{"formula": "HfSnO4", "sg": "I-4m2", "xc": "r²SCAN", "vibrational entropy at 50 K [J/(mol K)]": 7.2, "vibrational entropy at 100 K [J/(mol K)]": 28.2, "vibrational entropy at 200 K [J/(mol K)]": 75.6, "vibrational entropy at 298 K [J/(mol K)]": 115.8, "vibrational entropy at 600 K [J/(mol K)]": 205.2, "vibrational entropy at 1000 K [J/(mol K)]": 277.8}
{"formula": "Sc2NiIn8", "sg": "P4/mmm", "xc": "r²SCAN", "E_above_hull [meV atom⁻¹]": 6, "crystal binding energy relative to isolated atoms [eV/atom]": 3.24, "N(E_F) [per eV per atom]": 0.36, "unrenormalized Sommerfeld coefficient γ_0 [mJ/(mol K²)]": 9.3, "ρ [g/cm^3]": 7.43}
{"formula": "Ni5Ga3 phase", "xc": "r²SCAN", "relative volume of formation [%]": -16.51, "formation energy relative to the pure elements [kJ/mol]": -277.12, "formation energy relative to competing phases [kJ/mol]": -3.12, "Young modulus [GPa]": 197.800, "B_0 [GPa]": 187.4, "G [GPa]": 74.7}
{"formula": "Al2MoPt", "sg": "P4/mmm", "xc": "PBEsol+DMFT", "Sommerfeld coefficient γ [mJ/(mol K²)]": 8.840}
{"formula": "fcc platinum (Pt)", "xc": "r2SCAN, harmonic, at constant volume", "lattice specific heat at 298 K in the harmonic approximation (r2SCAN) [J/(mol K)]": 24.2, "experiment": "heat capacity 25.8 J/(mol K) (fcc, 273 K)"}
{"formula": "fcc gold (Au)", "xc": "PET-OMAD-S (machine-learned potential)", "average linear thermal expansion coefficient at room temperature [ppm/°C]": 16.72, "average Grüneisen parameter at room temperature": 3.353, "heat capacity at constant pressure (300 K) [J/(mol K)]": 25.77, "entropy (298.15 K) [J/(mol K)]": 48.54, "experiment": "linear thermal expansion coefficient 14.3 10⁻⁶/K (face-centred cubic, 300 K, literature experimental value), Grüneisen parameter 2.95 (295 K, thermodynamic definition), heat capacity 25.4 J/(mol K) (bulk), standard entropy 47.4 J/(mol K) (298.15 K, evaluated compilation)"}
{"formula": "Ga3MnPt4Y2", "sg": "P-4m2", "xc": "r²SCAN", "E_above_hull [meV atom⁻¹]": 42, "crystal binding energy relative to isolated atoms [eV/atom]": 5.27, "N(E_F) [per eV per atom]": 0.49, "unrenormalized Sommerfeld coefficient γ_0 [mJ/(mol K²)]": 11.6, "ρ [g/cm^3]": 11.09, "formation energy with SOC [eV/atom]": -0.989}
{"formula": "Ba2InTe5Zr", "sg": "Cmc21", "xc": "r2SCAN+rVV10", "E_above_hull [meV atom⁻¹]": 62, "crystal binding energy relative to isolated atoms [eV/atom]": 4.17, "N(E_F) [per eV per atom]": 0.21, "unrenormalized Sommerfeld coefficient γ_0 [mJ/(mol K²)]": 4.59, "ρ [g/cm^3]": 5.87, "formation energy with SOC [eV/atom]": -1.322}
{"formula": "Sr3AgF7", "sg": "Cmcm", "xc": "r²SCAN", "vibrational entropy at 50 K [J/(mol K)]": 40, "vibrational entropy at 100 K [J/(mol K)]": 113, "vibrational entropy at 200 K [J/(mol K)]": 246, "vibrational entropy at 298 K [J/(mol K)]": 343, "vibrational entropy at 600 K [J/(mol K)]": 526, "vibrational entropy at 1000 K [J/(mol K)]": 663}
{"formula": "Au4BiY", "sg": "F-43m", "xc": "r²SCAN", "E_above_hull [meV atom⁻¹]": 89, "crystal binding energy relative to isolated atoms [eV/atom]": 3.78, "N(E_F) [per eV per atom]": 0.13, "unrenormalized Sommerfeld coefficient γ_0 [mJ/(mol K²)]": 1.80, "ρ [g/cm^3]": 14.19, "formation energy with SOC [eV/atom]": -0.428}
{"formula": "CoIr6Ru", "sg": "P4/mmm", "xc": "r²SCAN", "E_above_hull [meV atom⁻¹]": 9, "crystal binding energy relative to isolated atoms [eV/atom]": 6.74, "N(E_F) [per eV per atom]": 0.75, "unrenormalized Sommerfeld coefficient γ_0 [mJ/(mol K²)]": 14.16, "ρ [g/cm^3]": 19.77, "formation energy with SOC [eV/atom]": -0.030}
{"formula": "Al2ScY", "sg": "Fm-3m", "xc": "r²SCAN", "E_above_hull [meV atom⁻¹]": 53, "crystal binding energy relative to isolated atoms [eV/atom]": 4.26, "N(E_F) [per eV per atom]": 0.32, "unrenormalized Sommerfeld coefficient γ_0 [mJ/(mol K²)]": 3.04, "ρ [g/cm^3]": 3.67}
{"formula": "(010)-oriented Nb2O8RuW surface", "sg": "Cmmm", "case": "6.9-Å-thick slab", "xc": "PBEsol+DMFT", "Sommerfeld coefficient γ [mJ/(mol K²)]": 46.82}
{"formula": "Pt3Sc", "sg": "Pm-3m", "case": "element: Sc", "xc": "a learned potential, harmonic, at constant volume, without any electrons' part, on a structure that the potential relaxed and DFT didn't", "harmonic vibrational heat capacity at T = 298 K using a machine-learning force field (MLFF) [J/(mol K)]": 94.4}
{"formula": "FeRh3Pt2", "sg": "P4/mmm", "xc": "r²SCAN", "E_above_hull [meV atom⁻¹]": 103, "crystal binding energy relative to isolated atoms [eV/atom]": 5.47, "N(E_F) [per eV per atom]": 1.15, "unrenormalized Sommerfeld coefficient γ_0 [mJ/(mol K²)]": 16.26, "ρ [g/cm^3]": 14.85, "formation energy with SOC [eV/atom]": -0.080}
{"formula": "Al3CoIr2Zr3", "sg": "P-62m", "xc": "r²SCAN", "E_above_hull [meV atom⁻¹]": 55, "crystal binding energy relative to isolated atoms [eV/atom]": 6.03, "N(E_F) [per eV per atom]": 0.44, "unrenormalized Sommerfeld coefficient γ_0 [mJ/(mol K²)]": 9.27, "ρ [g/cm^3]": 8.78, "formation energy with SOC [eV/atom]": -0.832}
{"formula": "Ag4Ba5Sr", "sg": "C2/m", "xc": "r²SCAN", "E_above_hull [meV atom⁻¹]": 54, "crystal binding energy relative to isolated atoms [eV/atom]": 2.51, "N(E_F) [per eV per atom]": 0.65, "unrenormalized Sommerfeld coefficient γ_0 [mJ/(mol K²)]": 15.2, "ρ [g/cm^3]": 5.06}
{"formula": "Al16Pd7Sc6", "sg": "Fm-3m", "xc": "r²SCAN", "vibrational entropy at 50 K [J/(mol K)]": 52, "vibrational entropy at 100 K [J/(mol K)]": 218, "vibrational entropy at 200 K [J/(mol K)]": 551, "vibrational entropy at 298 K [J/(mol K)]": 800, "vibrational entropy at 600 K [J/(mol K)]": 1279, "vibrational entropy at 1000 K [J/(mol K)]": 1641}
{"formula": "samarium aluminate (SmAlO3)", "sg": "Pnma", "xc": "r2SCAN, quasi-harmonic to first order, at constant pressure, with the electrons' part, if any", "constant-pressure heat capacity C_p at room temperature computed with the r2SCAN functional [J/(mol K)]": 92.5}
{"formula": "amorphous Co0.7W0.14B0.16 alloy", "xc": "r²SCAN", "remark": "a learned potential made the glass", "vibrational entropy S_vib at room temperature [k_B per atom]": 3.26, "zero-point energy (ZPE) [meV atom⁻¹]": 44.8}
{"formula": "Nb5Ru", "sg": "Cmmm", "xc": "r²SCAN", "E_above_hull [meV atom⁻¹]": 0.0, "crystal binding energy relative to isolated atoms [eV/atom]": 6.59, "N(E_F) [per eV per atom]": 0.65, "unrenormalized Sommerfeld coefficient γ_0 [mJ/(mol K²)]": 9.18, "ρ [g/cm^3]": 9.15}
{"formula": "DyCuNiGe2", "sg": "I-4m2", "case": "-4.5% uniaxial strain along [100]", "xc": "PBEsol+DMFT", "Sommerfeld coefficient γ [mJ/(mol K²)]": 5.165}
{"formula": "Fe3Pt12Zn", "sg": "P4/mmm", "xc": "r²SCAN", "E_above_hull [meV atom⁻¹]": 0.0, "crystal binding energy relative to isolated atoms [eV/atom]": 5.55, "N(E_F) [per eV per atom]": 0.74, "unrenormalized Sommerfeld coefficient γ_0 [mJ/(mol K²)]": 27.8, "ρ [g/cm^3]": 18.21, "formation energy with SOC [eV/atom]": -0.301}
{"formula": "CaLa4Sn15", "sg": "P4/mmm", "xc": "r²SCAN", "E_above_hull [meV atom⁻¹]": 13, "crystal binding energy relative to isolated atoms [eV/atom]": 3.85, "N(E_F) [per eV per atom]": 0.60, "unrenormalized Sommerfeld coefficient γ_0 [mJ/(mol K²)]": 28.4, "ρ [g/cm^3]": 7.19, "formation energy with SOC [eV/atom]": -0.518}
{"formula": "La3Ir2Ga3", "sg": "Cmcm", "xc": "r²SCAN", "E_above_hull [meV atom⁻¹]": 35, "crystal binding energy relative to isolated atoms [eV/atom]": 5.12, "N(E_F) [per eV per atom]": 0.72, "unrenormalized Sommerfeld coefficient γ_0 [mJ/(mol K²)]": 13.68, "ρ [g/cm^3]": 9.10, "formation energy with SOC [eV/atom]": -0.801}
{"formula": "diyttrium carbide electride (Y2C)", "sg": "R-3m", "xc": "PBEsol", "lowest Γ-point phonon frequency excluding acoustic modes (imaginary reported as negative) [1/cm]": 135.0, "average linear thermal expansion coefficient at room temperature [ppm/°C]": 6.477, "average Grüneisen parameter at room temperature": 0.698, "heat capacity at constant pressure (300 K) [J/(mol K)]": 68.34, "entropy (298.15 K) [J/(mol K)]": 84.96}
{"formula": "CeGdS2", "sg": "R-3m", "xc": "r²SCAN", "E_above_hull [meV atom⁻¹]": 0.0, "crystal binding energy relative to isolated atoms [eV/atom]": 5.79, "N(E_F) [per eV per atom]": 0.70, "unrenormalized Sommerfeld coefficient γ_0 [mJ/(mol K²)]": 6.56, "ρ [g/cm^3]": 6.50}
{"formula": "Ag2Sn7Sr3", "sg": "P2/m", "xc": "r²SCAN", "E_above_hull [meV atom⁻¹]": 55, "crystal binding energy relative to isolated atoms [eV/atom]": 3.23, "N(E_F) [per eV per atom]": 0.33, "unrenormalized Sommerfeld coefficient γ_0 [mJ/(mol K²)]": 9.4, "ρ [g/cm^3]": 6.39, "formation energy with SOC [eV/atom]": -0.405}
{"formula": "BaAg2BiP", "sg": "P4/nmm", "xc": "r2SCAN+rVV10", "E_above_hull [meV atom⁻¹]": 37, "crystal binding energy relative to isolated atoms [eV/atom]": 3.44, "N(E_F) [per eV per atom]": 0.24, "unrenormalized Sommerfeld coefficient γ_0 [mJ/(mol K²)]": 2.85, "ρ [g/cm^3]": 7.94, "formation energy with SOC [eV/atom]": -0.501}
{"formula": "Al2Hf4In5", "sg": "P2/m", "xc": "r²SCAN", "E_above_hull [meV atom⁻¹]": 45, "crystal binding energy relative to isolated atoms [eV/atom]": 4.34, "N(E_F) [per eV per atom]": 0.47, "unrenormalized Sommerfeld coefficient γ_0 [mJ/(mol K²)]": 12.3, "ρ [g/cm^3]": 9.78, "formation energy with SOC [eV/atom]": -0.291}
{"formula": "IrNiSrZn", "case": "(11-20) film, ~8 Å thick", "xc": "PBEsol+DMFT", "Sommerfeld coefficient γ [mJ/(mol K²)]": 8.940}
{"formula": "Ag2Br8In", "sg": "C2/m", "xc": "r2SCAN+rVV10", "E_above_hull [meV atom⁻¹]": 112, "crystal binding energy relative to isolated atoms [eV/atom]": 2.32, "N(E_F) [per eV per atom]": 0.77, "unrenormalized Sommerfeld coefficient γ_0 [mJ/(mol K²)]": 19.9, "ρ [g/cm^3]": 4.64}